Calculated properties

## yellow-phase CsSnI3
DFT (LDA) results
a: 10.127 Å
lattice parameter b: 4.607 Å
lattice constant c: 17.179 Å
observed: a = 10.35, b = 4.763, c = 17.684 Å (300 K, X-ray diffraction, on the paper's own axes)

## CrSCl, sheet, two layers, turned 180°, Cl over Cr
r²SCAN+rVV10 results
a: 3.420 Å
mean nearest-neighbor separation: 2.379 Å
thickness t measured between outermost atomic centres: 8.636 Å
vertical separation of the two layer centers: 5.901 Å